[r2SCAN+U] CoRh2TiO6 [R3]: elastic shear modulus = 76.1 GPa, elastic modulus = 205 GPa, Poisson's coefficient ν = 0.35, ρ = 6.50 g/cm³, bulk modulus = 223 GPa, universal elastic anisotropy (AU) = 0.45
[r²SCAN] GeSe [Pmmn]: elastic shear modulus = 20.0 GPa, elastic modulus = 47.9 GPa, Poisson's coefficient ν = 0.20, ρ = 5.30 g/cm³, bulk modulus = 17.6 GPa, universal elastic anisotropy (AU) = 9.0; vs experiment: GeSe (Pnma): bulk modulus = 37.9 GPa; GeSe (orthorhombic, Pnma): density = 5.6 g/cm³ (298 K)
[r²SCAN] TiNbIn [P63/mmc]: elastic shear modulus = 65.9 GPa, elastic modulus = 171 GPa, Poisson's coefficient ν = 0.29, ρ = 7.67 g/cm³, bulk modulus = 138 GPa, universal elastic anisotropy (AU) = 0.48
[r²SCAN] La2Cu2Ga [Immm]: elastic shear modulus = 18.8 GPa, elastic modulus = 51.3 GPa, Poisson's coefficient ν = 0.37, ρ = 7.18 g/cm³, bulk modulus = 62.7 GPa, universal elastic anisotropy (AU) = 0.58
[r2SCAN+U] cubic VBaO₃: elastic shear modulus = 88.7 GPa, elastic modulus = 228 GPa, Poisson's coefficient ν = 0.29, ρ = 6.42 g/cm³, bulk modulus = 179 GPa, universal elastic anisotropy (AU) = 0.72
[r²SCAN] Al₈SiSb₆Te [F4̄3m]: elastic shear modulus = 32.6 GPa, elastic modulus = 81.7 GPa
[r2SCAN+U] CaCoTeO6 [C2]: elastic shear modulus = 60.4 GPa, elastic modulus = 155 GPa, Poisson's coefficient ν = 0.28, ρ = 4.87 g/cm³, bulk modulus = 108 GPa, universal elastic anisotropy (AU) = 0.83
[r²SCAN] Tl₁₁Rb₈ [R3̄c]: elastic shear modulus = 6.7 GPa, elastic modulus = 16.6 GPa, Poisson's coefficient ν = 0.23, ρ = 5.89 g/cm³, bulk modulus = 10.4 GPa, universal elastic anisotropy (AU) = 0.10
[r²SCAN] L12 ZrPt3 [Pm-3m]: elastic shear modulus = 111 GPa, elastic modulus = 288 GPa, Poisson's coefficient ν = 0.30, ρ = 17.3 g/cm³, bulk modulus = 242 GPa, universal elastic anisotropy (AU) = 0.17
[r2SCAN+rVV10] ScInSe2 [R-3m]: elastic shear modulus = 28 GPa, elastic modulus = 71 GPa
[r²SCAN] Sn₆NiLu₂ [Cmmm]: elastic shear modulus = 43.9 GPa, elastic modulus = 109 GPa, Poisson's coefficient ν = 0.24, ρ = 8.86 g/cm³, bulk modulus = 70.5 GPa, universal elastic anisotropy (AU) = 0.19
[r²SCAN] Hf2TcGa2 [Pbam]: elastic shear modulus = 91 GPa, elastic modulus = 229 GPa
[r²SCAN] β-Ga2O3 [C2/m]: elastic shear modulus = 80 GPa, elastic modulus = 208 GPa; vs experiment: shear modulus = 79.9 GPa (single crystal, resonant ultrasound spectroscopy), Young's modulus = 261 GPa (β, single crystal, nanomechanical resonators)
[r²SCAN] La3BiO6 [Ia-3]: elastic shear modulus = 41 GPa, elastic modulus = 110 GPa
[r²SCAN] GaTi₂Ge₃ [Amm2]: elastic shear modulus = 86.4 GPa, elastic modulus = 209 GPa, Poisson's coefficient ν = 0.21, ρ = 6.69 g/cm³, bulk modulus = 117 GPa, universal elastic anisotropy (AU) = 0.21
[r2SCAN+rVV10] SnSr₂Se₄ [Ama2]: elastic shear modulus = 17 GPa, elastic modulus = 43 GPa